First-principles data

We ran r2SCAN+rVV10 on Tl2PdCl4 (thallium palladium chloride) [P4/mmm] and found that its isochoric heat capacity (50 K) is 86.1 J/(mol K), its isochoric heat capacity (100 K) is 127.4 J/(mol K), its isochoric heat capacity (200 K) is 157.5 J/(mol K), its isochoric heat capacity (298 K) is 166.6 J/(mol K), its isochoric heat capacity (600 K) is 172.2 J/(mol K) and its isochoric heat capacity (1000 K) is 173.6 J/(mol K).
When the Ba-Hg-Sn compound BaHgSn [P63/mmc] is calculated with DFT (r2SCAN), the energy above hull is 0.0 meV/atom, the cohesive energy is 2.62 eV/atom, the states at Fermi level is 0.09 per eV per atom, the unenhanced Sommerfeld coefficient is 0.60 mJ/(mol K²), the density is 7.39 g/cm³ and the formation energy with spin-orbit coupling is -0.734 eV/atom.
When a-Al29.4Mg10.1Y2.5O58 is calculated with r2SCAN+rVV10 (remark: a learned potential made the glass), the vibrational entropy at 300 K is 1.71 k_B per atom and the zero-point energy is 85.7 meV/atom.
When a-Hf2Si2N2O5 is calculated with r2SCAN+rVV10 (remark: a learned potential made the glass), the vibrational entropy at 300 K is 2.02 k_B per atom and the zero-point energy is 87.1 meV/atom.
We ran a learned potential, harmonic, on a structure that the potential relaxed and DFT didn't on the Y-Ga-Sn compound Y2GaSn5 [P4/mmm] (element: Y) and found that its ratio of the lowest phonon gap's upper edge to its lower (1 if there is no gap) by a learned potential is 1, its zero-point energy by a learned potential is 18.0 meV per atom, its vibrational entropy at 298 K by a learned potential is 369.6 J/(mol K), its mean frequency of Y's vibrations by a learned potential is 104 cm⁻¹ and its root-mean-square displacement of Y along one axis at 298 K by a learned potential is 0.125 Å.
We ran DFT (r2SCAN) on Ba4SrIn5 [P4/mmm] and found that its energy above hull is 43 meV/atom, its cohesive energy is 2.73 eV/atom, its states at Fermi level is 0.11 per eV per atom, its unenhanced Sommerfeld coefficient is 2.6 mJ/(mol K²) and its density is 5.27 g/cm³.
We ran PET-MAD, harmonic, at constant volume, on a structure that the potential relaxed and DFT didn't on Sr3O2(SO4) [P-1] and found that its harmonic heat capacity at 298 K by a learned potential is 191 J/(mol K).
When a-Si35O55.3N9.8 is calculated with r2SCAN+rVV10 (remark: a learned potential made the glass), the vibrational entropy at 300 K is 1.55 k_B per atom and the zero-point energy is 106 meV/atom.
We ran DFT (r2SCAN) on Sr2PdGe2 (strontium palladium germanide) [C2/m] and found that its energy above hull is 33 meV/atom, its cohesive energy is 3.82 eV/atom, its states at Fermi level is 0.50 per eV per atom, its unenhanced Sommerfeld coefficient is 5.90 mJ/(mol K²) and its density is 5.47 g/cm³.
We ran PBEsol+DMFT on the Sr-Ni-Cu-Zn compound SrNiCuZn [R3m] and found that its electronic heat capacity coefficient γ is 5.300 mJ/(mol K²).
When TiRuC [Pmn21] is calculated with PBEsol+DMFT, the electronic heat capacity coefficient γ is 3.378 mJ/(mol K²).
When Sr2IrGa6 [P-3m1] is calculated with DFT (r2SCAN), the energy above hull is 98 meV/atom, the cohesive energy is 3.57 eV/atom, the states at Fermi level is 0.32 per eV per atom, the unenhanced Sommerfeld coefficient is 6.75 mJ/(mol K²), the density is 7.18 g/cm³ and the formation energy with spin-orbit coupling is -0.481 eV/atom.
When YNiRh [Imma] is calculated with DFT (r2SCAN), the energy above hull is 22 meV/atom, the cohesive energy is 5.34 eV/atom, the states at Fermi level is 0.92 per eV per atom, the unenhanced Sommerfeld coefficient is 6.54 mJ/(mol K²) and the density is 8.51 g/cm³.
We ran DFT (r2SCAN) on Mg2RhIrO6 (magnesium rhodium iridium oxide) [R3] and found that its energy above hull is 90 meV/atom, its cohesive energy is 4.99 eV/atom, its states at Fermi level is 0.29 per eV per atom, its unenhanced Sommerfeld coefficient is 6.7 mJ/(mol K²), its density is 7.06 g/cm³ and its formation energy with spin-orbit coupling is -1.705 eV/atom.
We ran PBEsol+DMFT on the Cu-Pt-Ni compound Cu3PtNi2 [P3m1] and found that its electronic heat capacity coefficient γ is 36.252 mJ/(mol K²).
When Ta4MoSe10 (tantalum molybdenum selenide) [Cm] is calculated with r2SCAN+rVV10, the cohesive energy is 5.33 eV/atom, the states at Fermi level is 0.20 per eV per atom, the unenhanced Sommerfeld coefficient is 7.2 mJ/(mol K²), the density is 8.14 g/cm³ and the formation energy with spin-orbit coupling is -0.902 eV/atom.
When the Mg-Pt-Al compound Mg2Pt3Al9 [Cmcm] is calculated with DFT (r2SCAN), the energy above hull is 28 meV/atom, the cohesive energy is 4.40 eV/atom, the states at Fermi level is 0.17 per eV per atom, the unenhanced Sommerfeld coefficient is 5.6 mJ/(mol K²), the density is 6.39 g/cm³ and the formation energy with spin-orbit coupling is -0.630 eV/atom.
We ran r2SCAN, harmonic, at constant volume on ilmenite LiNbO3 and found that its harmonic heat capacity at 298 K by r2SCAN is 94.5 J/(mol K). Experiment gives LiNbO3 (R3c) a heat capacity of 93 J/(mol K) (single crystal, congruent composition).
We ran DFT (r2SCAN) on CrFO4Y [C2/m] and found that its vibrational entropy (50 K) is 13.3 J/(mol K), its vibrational entropy (100 K) is 44.1 J/(mol K), its vibrational entropy (200 K) is 103.6 J/(mol K), its vibrational entropy (298 K) is 151.9 J/(mol K), its vibrational entropy (600 K) is 253.4 J/(mol K) and its vibrational entropy (1000 K) is 337.4 J/(mol K).
We ran r2SCAN+rVV10 on Mn2PdTe6 (manganese palladium telluride) [P-31m] and found that its energy above hull is 25 meV/atom, its cohesive energy is 3.30 eV/atom, its states at Fermi level is 0.39 per eV per atom, its unenhanced Sommerfeld coefficient is 8.28 mJ/(mol K²), its density is 7.04 g/cm³ and its formation energy with spin-orbit coupling is -0.365 eV/atom.
When the Cu-Ag-Zn compound Cu5AgZn2 [Amm2] is calculated with DFT (r2SCAN), the energy above hull is 54 meV/atom, the cohesive energy is 3.18 eV/atom, the states at Fermi level is 0.25 per eV per atom, the unenhanced Sommerfeld coefficient is 4.64 mJ/(mol K²) and the density is 9.10 g/cm³.
We ran PBEsol+DMFT on an ultrathin sheet of V2Se (vanadium selenide) [P4/nmm] (1 layer) and found that its electronic heat capacity coefficient γ is 8.964 mJ/(mol K²).
We ran DFT (r2SCAN) on YAgGe (yttrium silver germanide) [F-43m] and found that its energy above hull is 209 meV/atom, its cohesive energy is 4.13 eV/atom, its states at Fermi level is 0.08 per eV per atom, its unenhanced Sommerfeld coefficient is 0.57 mJ/(mol K²) and its density is 6.57 g/cm³.
When the Mg-In-Sn compound Mg3InSn2 [Cmmm] is calculated with DFT (r2SCAN), the energy above hull is 93 meV/atom, the cohesive energy is 2.44 eV/atom, the states at Fermi level is 0.39 per eV per atom, the unenhanced Sommerfeld coefficient is 5.46 mJ/(mol K²), the density is 5.08 g/cm³ and the formation energy with spin-orbit coupling is -0.102 eV/atom.
When NbGe2 [I4/mmm] (on the lattice of WGe2) is calculated with PBEsol+DMFT, the electronic heat capacity coefficient γ is 2.127 mJ/(mol K²). Measurements on NbGe2 (P6222) find a Sommerfeld coefficient of 7.35 mJ/(mol K²) (by heat capacity, on a single crystal).
When β-VO(PO4) [Pnma] is calculated with DFT (r2SCAN), the isochoric heat capacity (50 K) is 14.7 J/(mol K), the isochoric heat capacity (100 K) is 41.3 J/(mol K), the isochoric heat capacity (200 K) is 84.7 J/(mol K), the isochoric heat capacity (298 K) is 111.3 J/(mol K), the isochoric heat capacity (600 K) is 149.8 J/(mol K) and the isochoric heat capacity (1000 K) is 164.5 J/(mol K).
We ran r2SCAN+rVV10 on Cs2InSbI6 [R-3] and found that its energy above hull is 65 meV/atom, its cohesive energy is 2.56 eV/atom, its states at Fermi level is 0.004 per eV per atom, its unenhanced Sommerfeld coefficient is 0.09 mJ/(mol K²), its density is 4.57 g/cm³ and its formation energy with spin-orbit coupling is -0.979 eV/atom.
We ran DFT (r2SCAN) on Sr2ZrPt7Ge3 (strontium zirconium platinum germanide) [I-4m2] and found that its energy above hull is 3 meV/atom, its cohesive energy is 5.61 eV/atom, its states at Fermi level is 0.37 per eV per atom, its unenhanced Sommerfeld coefficient is 11.3 mJ/(mol K²), its density is 12.37 g/cm³ and its formation energy with spin-orbit coupling is -0.911 eV/atom.
When GeMgO6Y2 [R-3] is calculated with DFT (r2SCAN), the vibrational entropy (50 K) is 17 J/(mol K), the vibrational entropy (100 K) is 52 J/(mol K), the vibrational entropy (200 K) is 128 J/(mol K), the vibrational entropy (298 K) is 195 J/(mol K), the vibrational entropy (600 K) is 344 J/(mol K) and the vibrational entropy (1000 K) is 465 J/(mol K).
We ran DFT (r2SCAN) on Ag3In with Cu substituted for 1 of the 15 Ag atoms and Zn for 2 of the 5 In atoms and found that its volume change on forming from the elements is -4.17 %, its heat of formation is -0.0127 eV/atom and its energy above competing phases is 0.032 eV/atom.
We ran DFT (r2SCAN) on Au5Sn with Ga substituted for 1 of the 4 Sn atoms and found that its volume change on forming from the elements is -3.89 %, its heat of formation is -0.0298 eV/atom and its energy above competing phases is 0.036 eV/atom.
We ran DFT (r2SCAN) on La4InGe2 [I-42d] and found that its energy above hull is 72 meV/atom, its cohesive energy is 4.47 eV/atom, its states at Fermi level is 0.99 per eV per atom, its unenhanced Sommerfeld coefficient is 16.31 mJ/(mol K²) and its density is 6.28 g/cm³.